- NpMo6S8 (rhombohedral, R-3, Z = 3, hexagonal axes): cell volume (measured) 824 Å³
- Zr5Si3 (Mn5Si3 type, P63/mcm, Z = 2): cell volume (measured) 299 Å³
- BiOBr (PbFCl type, P4/nmm, 6 atoms per cell): cell volume (measured) 124 Å³
- Cs2HgO2 (I4/mmm, Z = 2, diffraction): cell volume (measured) 275 Å³
- PbSe (Fm-3m, 8 atoms per cell, 120 K, diffraction): cell volume (measured) 228 Å³
- Ni(OH)2 (theophrastite, P-3m1, 5 atoms per cell): cell volume (measured) 39 Å³
- EuAgIn (Imm2, 12 atoms per cell, X-ray diffraction): cell volume (measured) 325 Å³
- BaMg2Pb2 (P4/nmm, Z = 2, diffraction): cell volume (measured) 303 Å³
- Sr3Fe2O7 (Ruddlesden-Popper n=2, I4/mmm, Z = 2): cell volume (measured) 301 Å³
- TiO2 (rutile, P42/mnm, 6 atoms per cell, ceramic, 298 K, XRD Rietveld refinement): cell volume (measured) 62 Å³
- CO2 (cP12, Pa-3, 12 atoms per cell): cell volume (measured) 173 Å³
- MnSbSe2Br (Pnma, 20 atoms per cell, diffraction): cell volume (measured) 512 Å³
- YbPO4 (tetragonal, I41/amd, 24 atoms per cell): cell volume (measured) 277 Å³
- Ba2Mo15Se19 (rhombohedral In2Mo15Se19 type, R-3c, hexagonal axes, 216 atoms per cell): cell volume (measured) 4870 Å³
- TlI (cP2, Pm-3m, Z = 1): cell volume (measured) 74 Å³
- CoAs3 (skutterudite, Im-3, 32 atoms per cell, 298 K): cell volume (measured) 553 Å³
- ZnCr2O4 (H1_1 (spinel type), Fd-3m, Z = 8, diffraction): cell volume (measured) 578 Å³
- CsO (Immm, 8 atoms per cell, diffraction): cell volume (measured) 209 Å³
- SnI4 (D1_1 (SnI4 type), Pa-3, Z = 8): cell volume (measured) 1830 Å³
- Ni2Al3 (Ni2Al3 type, P-3m1, 5 atoms per cell): cell volume (measured) 69 Å³
- YZn (Pm-3m, 2 atoms per cell): cell volume (measured) 46 Å³
- In2Sb2H16C4S7N2 (C2/c, Z = 4, 296 K, diffraction): cell volume (measured) 1930 Å³
- La3InFeS7 (P63, Z = 2, 173 K, X-ray diffraction): cell volume (measured) 558 Å³
- Mo3Ir (A15, Pm-3n, Z = 2): cell volume (measured) 123 Å³
- Li2ThN2 (P-3, 15 atoms per cell): cell volume (measured) 197 Å³
- Mg3P2O8 (P21/c, 26 atoms per cell, 296 K, diffraction): cell volume (measured) 318 Å³
- H2C3Br (Pbca, 96 atoms per cell, 295 K, diffraction): cell volume (measured) 1400 Å³
- Al2Pu (MgCu2 type, Fd-3m, Z = 8, Al-rich): cell volume (measured) 481 Å³
- LaC2 (α, tetragonal CaC2 type, I4/mmm, Z = 2): cell volume (measured) 102 Å³
- Cu2ZnSnS4 (kesterite, I-4, Z = 2, single crystal, single-crystal XRD): cell volume (measured) 321 Å³
- BaTiO3 (cubic perovskite, Pm-3m, Z = 1): cell volume (measured) 64 Å³
- KFeP2O7 (P21/c, Z = 4, diffraction): cell volume (measured) 576 Å³